DFT results

r2SCAN meta-GGA gives Ni₁₂SrB₆ (R3̄m, #166) (remark: metallic, and in good metals electrons carry most of the heat) a K/G of 1.79, a longitudinal speed of sound of 6.64 km/s, a shear-wave speed c_s of 3.76 km/s, an average speed of sound of 4.18 km/s, a Debye temperature (Θ_D) of 575 K and a minimum phonon thermal conductivity of 1.7 W/mK.

r2SCAN+U predicts that LiMnSO₅H (P2₁/c, #14) has a K/G of 1.78, a longitudinal speed of sound of 5.38 km/s, a shear-wave speed c_s of 3.05 km/s, an average speed of sound of 3.40 km/s, a Debye temperature (Θ_D) of 460 K and a minimum phonon thermal conductivity of 1.3 W/mK.

r2SCAN meta-GGA predicts that TiNb (P21/m) (remark: metallic, and in good metals electrons carry most of the heat) has a K/G of 4.45, a longitudinal speed of sound of 4.95 km/s, a shear-wave speed c_s of 2.06 km/s, an average speed of sound of 2.33 km/s, a Debye temperature (Θ_D) of 267 K and a minimum phonon thermal conductivity of 0.75 W/mK. As measured, TiNb (alloy, Im-3m) has a Debye temperature of 236 K (calorimetric, low-temperature specific heat).

r2SCAN meta-GGA predicts that VRhCa₂O₆ (P2₁/c, #14) has a K/G of 2.20, a longitudinal speed of sound of 7.91 km/s, a shear-wave speed c_s of 4.21 km/s, an average speed of sound of 4.70 km/s, a Debye temperature (Θ_D) of 631 K and a minimum phonon thermal conductivity of 1.8 W/mK.

r2SCAN meta-GGA gives Y₃SbO₃ (C2/m, #12) a K/G of 2.19, a longitudinal speed of sound of 5.55 km/s, a shear-wave speed c_s of 2.95 km/s, an average speed of sound of 3.30 km/s, a Debye temperature (Θ_D) of 371 K and a minimum phonon thermal conductivity of 0.91 W/mK.

r2SCAN meta-GGA gives SnZr₆Te (Pm3̄, #200) (remark: metallic, and in good metals electrons carry most of the heat) a K/G of 2.94, a longitudinal speed of sound of 4.58 km/s, a shear-wave speed c_s of 2.22 km/s, an average speed of sound of 2.49 km/s, a Debye temperature (Θ_D) of 264 K and a minimum phonon thermal conductivity of 0.64 W/mK.

r2SCAN+rVV10 gives IrTlO₃ (R3̄, #148) a K/G of 2.39, a longitudinal speed of sound of 3.12 km/s, a shear-wave speed c_s of 1.62 km/s, an average speed of sound of 1.81 km/s, a Debye temperature (Θ_D) of 216 K and a minimum phonon thermal conductivity of 0.57 W/mK.

r2SCAN+rVV10 gives Mg2Ga2Se5 (P-3m1) a K/G of 1.78, a longitudinal speed of sound of 3.91 km/s, a shear-wave speed c_s of 2.21 km/s, an average speed of sound of 2.46 km/s, a Debye temperature (Θ_D) of 257 K and a minimum phonon thermal conductivity of 0.57 W/mK.

r2SCAN meta-GGA gives double perovskite ScSr₂SbO₆ (P2₁/c, #14) a K/G of 1.80, a longitudinal speed of sound of 7.04 km/s, a shear-wave speed c_s of 3.98 km/s, an average speed of sound of 4.43 km/s, a Debye temperature (Θ_D) of 560 K and a minimum phonon thermal conductivity of 1.5 W/mK.

r2SCAN+rVV10 gives Hf2TiSe6 (C2/m) a K/G of 1.90, a longitudinal speed of sound of 2.99 km/s, a shear-wave speed c_s of 1.66 km/s, an average speed of sound of 1.85 km/s, a Debye temperature (Θ_D) of 189 K and a minimum phonon thermal conductivity of 0.41 W/mK.

r2SCAN+U gives FeZrTaO6 (P42nm) a K/G of 2.16, a longitudinal speed of sound of 7.24 km/s, a shear-wave speed c_s of 3.88 km/s, an average speed of sound of 4.33 km/s, a Debye temperature (Θ_D) of 568 K and a minimum phonon thermal conductivity of 1.6 W/mK.

r2SCAN meta-GGA gives ordered Mg₀.₂₅Cd₀.₂₅Zn₀.₅S (I4̄2m, #121) a K/G of 2.69, a longitudinal speed of sound of 5.19 km/s, a shear-wave speed c_s of 2.59 km/s, an average speed of sound of 2.90 km/s, a Debye temperature (Θ_D) of 310 K and a minimum phonon thermal conductivity of 0.74 W/mK.

r2SCAN meta-GGA predicts that InHf₄GeC₂ (P6̄m2, #187) (remark: metallic, and in good metals electrons carry most of the heat) has a K/G of 1.46, a longitudinal speed of sound of 5.00 km/s, a shear-wave speed c_s of 2.99 km/s, an average speed of sound of 3.31 km/s, a Debye temperature (Θ_D) of 385 K and a minimum phonon thermal conductivity of 0.93 W/mK.

r2SCAN meta-GGA gives Cu3InO6 (Cmmm) a K/G of 2.51, a longitudinal speed of sound of 6.74 km/s, a shear-wave speed c_s of 3.44 km/s, an average speed of sound of 3.85 km/s, a Debye temperature (Θ_D) of 526 K and a minimum phonon thermal conductivity of 1.6 W/mK.

r2SCAN+rVV10 gives stannite Cu2ZnSiTe4 (I-42m) a K/G of 2.14, a longitudinal speed of sound of 4.09 km/s, a shear-wave speed c_s of 2.20 km/s, an average speed of sound of 2.45 km/s, a Debye temperature (Θ_D) of 246 K and a minimum phonon thermal conductivity of 0.54 W/mK.

r2SCAN meta-GGA predicts that GaZn₂Rh₃ (Cmmm, #65) (remark: metallic, and in good metals electrons carry most of the heat) has a K/G of 2.19, a longitudinal speed of sound of 5.55 km/s, a shear-wave speed c_s of 2.96 km/s, an average speed of sound of 3.30 km/s, a Debye temperature (Θ_D) of 415 K and a minimum phonon thermal conductivity of 1.1 W/mK.

r2SCAN+rVV10 predicts that Ba₅P₂OSe (Cmc2₁, #36) has a K/G of 1.88, a longitudinal speed of sound of 3.23 km/s, a shear-wave speed c_s of 1.81 km/s, an average speed of sound of 2.01 km/s, a Debye temperature (Θ_D) of 189 K and a minimum phonon thermal conductivity of 0.38 W/mK.

r2SCAN meta-GGA predicts that Co₈HfSc₃ (R3m, #160) (remark: metallic, and in good metals electrons carry most of the heat) has a K/G of 4.52, a longitudinal speed of sound of 4.82 km/s, a shear-wave speed c_s of 1.99 km/s, an average speed of sound of 2.25 km/s, a Debye temperature (Θ_D) of 281 K and a minimum phonon thermal conductivity of 0.86 W/mK.

r2SCAN meta-GGA gives Zn₃MnSr₂Ge₄ (P4̄m2, #115) (remark: metallic, and in good metals electrons carry most of the heat) a K/G of 1.55, a longitudinal speed of sound of 4.56 km/s, a shear-wave speed c_s of 2.68 km/s, an average speed of sound of 2.97 km/s, a Debye temperature (Θ_D) of 324 K and a minimum phonon thermal conductivity of 0.74 W/mK.

r2SCAN+rVV10 gives C₁₀H₁₀CoN₄O₄ (P2₁/c, #14) a K/G of 2.41, a longitudinal speed of sound of 5.13 km/s, a shear-wave speed c_s of 2.65 km/s, an average speed of sound of 2.97 km/s, a Debye temperature (Θ_D) of 434 K and a minimum phonon thermal conductivity of 1.4 W/mK.

r2SCAN meta-GGA gives In₃Zr₂Hf (Cmmm, #65) (remark: metallic, and in good metals electrons carry most of the heat) a K/G of 1.80, a longitudinal speed of sound of 4.46 km/s, a shear-wave speed c_s of 2.52 km/s, an average speed of sound of 2.80 km/s, a Debye temperature (Θ_D) of 299 K and a minimum phonon thermal conductivity of 0.68 W/mK.

r2SCAN+rVV10 gives EuBr₂ (P4/n, #85) a K/G of 1.89, a longitudinal speed of sound of 3.01 km/s, a shear-wave speed c_s of 1.68 km/s, an average speed of sound of 1.87 km/s, a Debye temperature (Θ_D) of 178 K and a minimum phonon thermal conductivity of 0.36 W/mK.

r2SCAN meta-GGA gives Ru₅Nb₂TiB₂ (P4/mbm, #127) (remark: metallic, and in good metals electrons carry most of the heat) a K/G of 1.77, a longitudinal speed of sound of 7.08 km/s, a shear-wave speed c_s of 4.02 km/s, an average speed of sound of 4.47 km/s, a Debye temperature (Θ_D) of 566 K and a minimum phonon thermal conductivity of 1.5 W/mK.

r2SCAN+rVV10 gives MnMg₄Se₅ (Cm, #8) a K/G of 3.12, a longitudinal speed of sound of 4.57 km/s, a shear-wave speed c_s of 2.17 km/s, an average speed of sound of 2.44 km/s, a Debye temperature (Θ_D) of 246 K and a minimum phonon thermal conductivity of 0.57 W/mK.

r2SCAN+U gives MnCoZnF₆ (P3̄1c, #163) a K/G of 2.80, a longitudinal speed of sound of 5.65 km/s, a shear-wave speed c_s of 2.78 km/s, an average speed of sound of 3.12 km/s, a Debye temperature (Θ_D) of 406 K and a minimum phonon thermal conductivity of 1.2 W/mK.

r2SCAN meta-GGA predicts that MnCrVSi (F4̄3m, #216) (remark: metallic, and in good metals electrons carry most of the heat) has a K/G of 1.78, a longitudinal speed of sound of 7.55 km/s, a shear-wave speed c_s of 4.28 km/s, an average speed of sound of 4.76 km/s, a Debye temperature (Θ_D) of 623 K and a minimum phonon thermal conductivity of 1.7 W/mK.

r2SCAN meta-GGA gives Ti8C3O3N (R-3m) (remark: metallic, and in good metals electrons carry most of the heat) a K/G of 1.74, a longitudinal speed of sound of 8.78 km/s, a shear-wave speed c_s of 5.00 km/s, an average speed of sound of 5.56 km/s, a Debye temperature (Θ_D) of 757 K and a minimum phonon thermal conductivity of 2.2 W/mK.

r2SCAN meta-GGA gives Co₂Ti₃ (P4/mmm, #123) (remark: metallic, and in good metals electrons carry most of the heat) a K/G of 1.86, a longitudinal speed of sound of 6.36 km/s, a shear-wave speed c_s of 3.56 km/s, an average speed of sound of 3.96 km/s, a Debye temperature (Θ_D) of 489 K and a minimum phonon thermal conductivity of 1.3 W/mK.

r2SCAN meta-GGA predicts that ZrOF₂ (Pnna, #52) has a K/G of 2.89, a longitudinal speed of sound of 3.66 km/s, a shear-wave speed c_s of 1.78 km/s, an average speed of sound of 2.00 km/s, a Debye temperature (Θ_D) of 228 K and a minimum phonon thermal conductivity of 0.59 W/mK.

r2SCAN meta-GGA predicts that Ca2TiSnSi2O10 (P-1) has a K/G of 1.90, a longitudinal speed of sound of 7.33 km/s, a shear-wave speed c_s of 4.08 km/s, an average speed of sound of 4.54 km/s, a Debye temperature (Θ_D) of 592 K and a minimum phonon thermal conductivity of 1.7 W/mK.

r2SCAN+rVV10 predicts that ordered Hf₀.₅Zr₀.₅Se₂ (C2/m, #12) has a K/G of 1.89, a longitudinal speed of sound of 3.01 km/s, a shear-wave speed c_s of 1.68 km/s, an average speed of sound of 1.87 km/s, a Debye temperature (Θ_D) of 188 K and a minimum phonon thermal conductivity of 0.40 W/mK.

r2SCAN meta-GGA gives NiPd3Cu4 (P4/mmm) (remark: metallic, and in good metals electrons carry most of the heat) a K/G of 3.27, a longitudinal speed of sound of 4.89 km/s, a shear-wave speed c_s of 2.28 km/s, an average speed of sound of 2.57 km/s, a Debye temperature (Θ_D) of 328 K and a minimum phonon thermal conductivity of 0.97 W/mK.